{"compound": "zinc-blende aluminum arsenide", "space_group": "F-43m", "system": "-0.75% equibiaxial strain in (110)", "method": "r²SCAN+D3(BJ)", "energy relative to the unstrained cell [meV/atom]": 1.360, "mean in-plane stress, positive in tension [GPa]": -1.259}
{"compound": "Pt2TiSc", "space_group": "Fm-3m", "system": "compare: mixture", "method": "DFT (PBEsol)", "band gap in PBEsol [eV]": 0.00}
{"compound": "ferrous chloride (FeCl2)", "space_group": "P4_2/nmc", "system": "double counting: following, kelvin: 600", "method": "PBEsol+DMFT at 600 K", "magnetic ions' share of the states at the poorer edge of that gap [%]": 87}
{"compound": "silica (SiO2)", "space_group": "Fddd", "method": "r2SCAN meta-GGA", "calculated band gap [eV]": 6.31, "expt.": "SiO2 (phase not stated): band gap 9.0 eV (indirect)"}
{"compound": "rutile MgF2", "space_group": "P42/mnm", "system": "at 6 GPa", "method": "DFT (PBEsol)", "lattice constant a [Å]": 4.546, "lattice constant c [Å]": 3.017, "density [g/cm³]": 3.319, "mean distance to the nearest neighbour [Å]": 1.945, "shortest distance from Mg to its first shell of neighbours [Å]": 1.945, "longest distance from Mg to its first shell of neighbours [Å]": 1.972, "expt.": "MgF2 (sellaite, P42/mnm) at ambient pressure: density 3.148 g/cm³; MgF2 (tetragonal, P42/mnm) at ambient pressure: a = 4.623, c = 3.052 Å (298 K)"}
{"compound": "ZrSrAs", "space_group": "I4/mmm", "method": "r²SCAN+rVV10", "density [g/cm³]": 5.46, "energy above competing phases [meV/atom]": 159, "cohesive energy [eV/atom]": 4.64, "states at Fermi level [per eV per atom]": 0.76}
{"compound": "Al3Mn5Ca2", "space_group": "I4/mmm", "system": "double counting: fixed, kelvin: 600", "method": "PBEsol+DMFT at 600 K with a fixed double counting", "magnetic ions' share of the states at the poorer edge of the gap by DMFT, taken as 0 if there is no gap or a wide band sets it [%]": 0.0}
{"compound": "δ′-niobium nitride", "space_group": "P6_3/mmc", "method": "BLYP", "volume [Å³ per atom]": 11.2, "expt.": "volume 10.55 Å³/atom (diffraction)"}
{"compound": "Zr3TaC4", "space_group": "Pm-3m", "method": "r2SCAN meta-GGA", "remark": "doubtful: it includes the strain energy of another functional's geometry", "energy of mixing from ZrC and TaC in the Fm-3m structure [meV/atom]": -15.03}
{"compound": "AlLiSi3", "space_group": "P3m1", "method": "r2SCAN meta-GGA", "density [g/cm³]": 2.13, "cohesive energy [eV/atom]": 3.75, "states at Fermi level [per eV per atom]": 0.242}
{"compound": "orthorhombic germanium monosulfide", "system": "2D slab, 1L", "method": "DFT-LDA", "cleavage energy [J/m²]": 0.60}
{"compound": "Bi3SBr3", "space_group": "P2_1/m", "method": "r²SCAN+rVV10", "formation energy [eV per atom]": -0.54}